DFT results

1. niobium cadmium antimonide (Nb6CdSb) [Pm-3]: PBEsol, harmonic minimum PBEsol ω_opt at Γ (< 0 if imaginary) 93 cm-1, highest zone-centre vibrational frequency in PBEsol neglecting LO–TO splitting 228 cm-1, min ωph(q) over cell-doubling q (PBEsol, < 0 if imaginary) -26 cm-1, most negative phonon frequency (PBEsol, 0 if no imaginary modes) -26 cm-1, PBEsol highest phonon frequency ω_max 228 cm-1
2. TiAuGa intermetallic [F-43m], element: Au: PBEsol, harmonic minimum PBEsol ω_opt at Γ (< 0 if imaginary) 182 cm-1, highest zone-centre vibrational frequency in PBEsol neglecting LO–TO splitting 230 cm-1, min ωph(q) over cell-doubling q (PBEsol, < 0 if imaginary) 72 cm-1, most negative phonon frequency (PBEsol, 0 if no imaginary modes) 0 cm-1, PBEsol highest phonon frequency ω_max 270 cm-1, average phonon frequency (PBEsol) 172 cm-1
3. Li3La [Cmcm], element: La: PBEsol, harmonic minimum PBEsol ω_opt at Γ (< 0 if imaginary) 26 cm-1, highest zone-centre vibrational frequency in PBEsol neglecting LO–TO splitting 322 cm-1, min ωph(q) over cell-doubling q (PBEsol, < 0 if imaginary) -43 cm-1, most negative phonon frequency (PBEsol, 0 if no imaginary modes) -43 cm-1, PBEsol highest phonon frequency ω_max 324 cm-1
4. barium samarium nickel oxide (BaSmNi2O5) [P4/mmm]: PBEsol, harmonic minimum PBEsol ω_opt at Γ (< 0 if imaginary) 85 cm-1, highest zone-centre vibrational frequency in PBEsol neglecting LO–TO splitting 489 cm-1, min ωph(q) over cell-doubling q (PBEsol, < 0 if imaginary) 56 cm-1, most negative phonon frequency (PBEsol, 0 if no imaginary modes) 0 cm-1, PBEsol highest phonon frequency ω_max 522 cm-1, average phonon frequency (PBEsol) 285 cm-1
5. HfIrGe [Pnma], element: Ge: PBEsol, harmonic minimum PBEsol ω_opt at Γ (< 0 if imaginary) 71 cm-1, highest zone-centre vibrational frequency in PBEsol neglecting LO–TO splitting 270 cm-1, min ωph(q) over cell-doubling q (PBEsol, < 0 if imaginary) 51 cm-1, most negative phonon frequency (PBEsol, 0 if no imaginary modes) 0 cm-1, PBEsol highest phonon frequency ω_max 272 cm-1, average phonon frequency (PBEsol) 149 cm-1
6. lithium platinum hydride (LiPtH2) [P4/mmm], element: H: PBEsol, harmonic minimum PBEsol ω_opt at Γ (< 0 if imaginary) 237 cm-1, highest zone-centre vibrational frequency in PBEsol neglecting LO–TO splitting 1596 cm-1, min ωph(q) over cell-doubling q (PBEsol, < 0 if imaginary) 61 cm-1, most negative phonon frequency (PBEsol, 0 if no imaginary modes) 0 cm-1, PBEsol highest phonon frequency ω_max 1862 cm-1, average phonon frequency (PBEsol) 550 cm-1
7. LuOs2Si2 [I4/mmm]: PBEsol, harmonic minimum PBEsol ω_opt at Γ (< 0 if imaginary) 100 cm-1, highest zone-centre vibrational frequency in PBEsol neglecting LO–TO splitting 466 cm-1, min ωph(q) over cell-doubling q (PBEsol, < 0 if imaginary) 68 cm-1, most negative phonon frequency (PBEsol, 0 if no imaginary modes) 0 cm-1, PBEsol highest phonon frequency ω_max 467 cm-1, average phonon frequency (PBEsol) 225 cm-1
8. KBe2Br3Cl2 [C2]: PBEsol, harmonic minimum PBEsol ω_opt at Γ (< 0 if imaginary) 37 cm-1, highest zone-centre vibrational frequency in PBEsol neglecting LO–TO splitting 600 cm-1, min ωph(q) over cell-doubling q (PBEsol, < 0 if imaginary) 25 cm-1, most negative phonon frequency (PBEsol, 0 if no imaginary modes) 0 cm-1, PBEsol highest phonon frequency ω_max 639 cm-1, average phonon frequency (PBEsol) 212 cm-1
9. cesium uranium oxide (Cs4UO5) [I4/m]: PBEsol, harmonic minimum PBEsol ω_opt at Γ (< 0 if imaginary) 44 cm-1, highest zone-centre vibrational frequency in PBEsol neglecting LO–TO splitting 644 cm-1, min ωph(q) over cell-doubling q (PBEsol, < 0 if imaginary) 13 cm-1, most negative phonon frequency (PBEsol, 0 if no imaginary modes) 0 cm-1, PBEsol highest phonon frequency ω_max 700 cm-1, average phonon frequency (PBEsol) 198 cm-1
10. magnesium fluoride (MgF2) [P-31m]: PBEsol, harmonic minimum PBEsol ω_opt at Γ (< 0 if imaginary) 156 cm-1, highest zone-centre vibrational frequency in PBEsol neglecting LO–TO splitting 459 cm-1, min ωph(q) over cell-doubling q (PBEsol, < 0 if imaginary) 112 cm-1, most negative phonon frequency (PBEsol, 0 if no imaginary modes) 0 cm-1, PBEsol highest phonon frequency ω_max 603 cm-1, average phonon frequency (PBEsol) 315 cm-1 [measured: MgF2 (rutile, P42/mnm): highest zone-centre phonon = 511.2 cm⁻¹ (single crystal, 300 K, Raman spectroscopy)]
11. U2V [P6/mmm]: PBEsol, harmonic minimum PBEsol ω_opt at Γ (< 0 if imaginary) 127 cm-1, highest zone-centre vibrational frequency in PBEsol neglecting LO–TO splitting 230 cm-1, min ωph(q) over cell-doubling q (PBEsol, < 0 if imaginary) 76 cm-1, most negative phonon frequency (PBEsol, 0 if no imaginary modes) 0 cm-1, PBEsol highest phonon frequency ω_max 285 cm-1, average phonon frequency (PBEsol) 150 cm-1
12. sodium lithium phosphide (NaLi2P2) [I4/mmm]: PBEsol, harmonic minimum PBEsol ω_opt at Γ (< 0 if imaginary) 156 cm-1, highest zone-centre vibrational frequency in PBEsol neglecting LO–TO splitting 503 cm-1, min ωph(q) over cell-doubling q (PBEsol, < 0 if imaginary) 108 cm-1, most negative phonon frequency (PBEsol, 0 if no imaginary modes) 0 cm-1, PBEsol highest phonon frequency ω_max 503 cm-1, average phonon frequency (PBEsol) 255 cm-1
13. sodium silver bismuth sulfide (NaAgBi2S4) [C2/m], element: Ag: PBEsol, harmonic minimum PBEsol ω_opt at Γ (< 0 if imaginary) 51 cm-1, highest zone-centre vibrational frequency in PBEsol neglecting LO–TO splitting 250 cm-1, min ωph(q) over cell-doubling q (PBEsol, < 0 if imaginary) 33 cm-1, most negative phonon frequency (PBEsol, 0 if no imaginary modes) 0 cm-1, PBEsol highest phonon frequency ω_max 261 cm-1, average phonon frequency (PBEsol) 137 cm-1
14. barium rhenium phosphide (BaRe2P2) [I4/mmm]: PBEsol, harmonic minimum PBEsol ω_opt at Γ (< 0 if imaginary) 77 cm-1, highest zone-centre vibrational frequency in PBEsol neglecting LO–TO splitting 364 cm-1, min ωph(q) over cell-doubling q (PBEsol, < 0 if imaginary) 39 cm-1, most negative phonon frequency (PBEsol, 0 if no imaginary modes) 0 cm-1, PBEsol highest phonon frequency ω_max 374 cm-1, average phonon frequency (PBEsol) 197 cm-1
15. lithium nickel phosphide (Li2NiP2) [I-4m2]: PBEsol, harmonic minimum PBEsol ω_opt at Γ (< 0 if imaginary) 184 cm-1, highest zone-centre vibrational frequency in PBEsol neglecting LO–TO splitting 543 cm-1, min ωph(q) over cell-doubling q (PBEsol, < 0 if imaginary) 92 cm-1, most negative phonon frequency (PBEsol, 0 if no imaginary modes) 0 cm-1, PBEsol highest phonon frequency ω_max 564 cm-1, average phonon frequency (PBEsol) 286 cm-1
16. tin ruthenium selenide (SnRuSe) [Pmn21], element: Sn: PBEsol, harmonic minimum PBEsol ω_opt at Γ (< 0 if imaginary) 78 cm-1, highest zone-centre vibrational frequency in PBEsol neglecting LO–TO splitting 281 cm-1, min ωph(q) over cell-doubling q (PBEsol, < 0 if imaginary) 58 cm-1, most negative phonon frequency (PBEsol, 0 if no imaginary modes) 0 cm-1, PBEsol highest phonon frequency ω_max 302 cm-1, average phonon frequency (PBEsol) 177 cm-1
17. HfGe [Cmcm], element: Ge: PBEsol, harmonic minimum PBEsol ω_opt at Γ (< 0 if imaginary) 26 cm-1, highest zone-centre vibrational frequency in PBEsol neglecting LO–TO splitting 246 cm-1, min ωph(q) over cell-doubling q (PBEsol, < 0 if imaginary) 17 cm-1, most negative phonon frequency (PBEsol, 0 if no imaginary modes) 0 cm-1, PBEsol highest phonon frequency ω_max 249 cm-1, average phonon frequency (PBEsol) 154 cm-1
18. cesium calcium lanthanum telluride (CsCaLaTe3) [Cmcm], element: Cs: PBEsol, harmonic minimum PBEsol ω_opt at Γ (< 0 if imaginary) 18 cm-1, highest zone-centre vibrational frequency in PBEsol neglecting LO–TO splitting 234 cm-1, min ωph(q) over cell-doubling q (PBEsol, < 0 if imaginary) 11 cm-1, most negative phonon frequency (PBEsol, 0 if no imaginary modes) 0 cm-1, PBEsol highest phonon frequency ω_max 235 cm-1, average phonon frequency (PBEsol) 92 cm-1
19. bismuth pentafluoride (BiF5) [P4/nbm]: PBEsol, harmonic minimum PBEsol ω_opt at Γ (< 0 if imaginary) -275 cm-1, highest zone-centre vibrational frequency in PBEsol neglecting LO–TO splitting 470 cm-1, min ωph(q) over cell-doubling q (PBEsol, < 0 if imaginary) -198 cm-1, most negative phonon frequency (PBEsol, 0 if no imaginary modes) -275 cm-1, PBEsol highest phonon frequency ω_max 470 cm-1 [measured: BiF5 (I4/m): highest zone-centre phonon = 618 cm⁻¹ (powder, 293 K, infrared spectroscopy)]
20. thallium zinc tin selenide (Tl2ZnSnSe4) [I-42m]: PBEsol, harmonic minimum PBEsol ω_opt at Γ (< 0 if imaginary) 21 cm-1, highest zone-centre vibrational frequency in PBEsol neglecting LO–TO splitting 243 cm-1, min ωph(q) over cell-doubling q (PBEsol, < 0 if imaginary) 14 cm-1, most negative phonon frequency (PBEsol, 0 if no imaginary modes) 0 cm-1, PBEsol highest phonon frequency ω_max 243 cm-1, average phonon frequency (PBEsol) 104 cm-1
21. lutetium yttrium oxide (LuY3O6) [R-3]: PBEsol, harmonic minimum PBEsol ω_opt at Γ (< 0 if imaginary) 85 cm-1, highest zone-centre vibrational frequency in PBEsol neglecting LO–TO splitting 625 cm-1, min ωph(q) over cell-doubling q (PBEsol, < 0 if imaginary) 64 cm-1, most negative phonon frequency (PBEsol, 0 if no imaginary modes) 0 cm-1, PBEsol highest phonon frequency ω_max 645 cm-1, average phonon frequency (PBEsol) 314 cm-1
22. scandium aluminum bromide (Sc3AlBr3) [Pm-3m], element: Sc: PBEsol, harmonic minimum PBEsol ω_opt at Γ (< 0 if imaginary) 68 cm-1, highest zone-centre vibrational frequency in PBEsol neglecting LO–TO splitting 339 cm-1, min ωph(q) over cell-doubling q (PBEsol, < 0 if imaginary) 42 cm-1, most negative phonon frequency (PBEsol, 0 if no imaginary modes) 0 cm-1, PBEsol highest phonon frequency ω_max 347 cm-1, average phonon frequency (PBEsol) 165 cm-1
23. beryllium sulphide (BeS) [P63mc]: PBEsol, harmonic minimum PBEsol ω_opt at Γ (< 0 if imaginary) 119 cm-1, highest zone-centre vibrational frequency in PBEsol neglecting LO–TO splitting 648 cm-1, min ωph(q) over cell-doubling q (PBEsol, < 0 if imaginary) 69 cm-1, most negative phonon frequency (PBEsol, 0 if no imaginary modes) 0 cm-1, PBEsol highest phonon frequency ω_max 667 cm-1, average phonon frequency (PBEsol) 406 cm-1
24. KLi2BN2 [I4/mmm]: PBEsol, harmonic minimum PBEsol ω_opt at Γ (< 0 if imaginary) 95 cm-1, highest zone-centre vibrational frequency in PBEsol neglecting LO–TO splitting 1681 cm-1, min ωph(q) over cell-doubling q (PBEsol, < 0 if imaginary) 76 cm-1, most negative phonon frequency (PBEsol, 0 if no imaginary modes) 0 cm-1, PBEsol highest phonon frequency ω_max 1771 cm-1, average phonon frequency (PBEsol) 435 cm-1